Computed values

crystal, space group, theory, calculated smallest valence-to-conduction band gap at the same k-point [eV], experiment
monoclinic Cu2GeS3, "Cc, No. 9", LDA, 0.211, band gap 1.59 eV (exciton photoluminescence)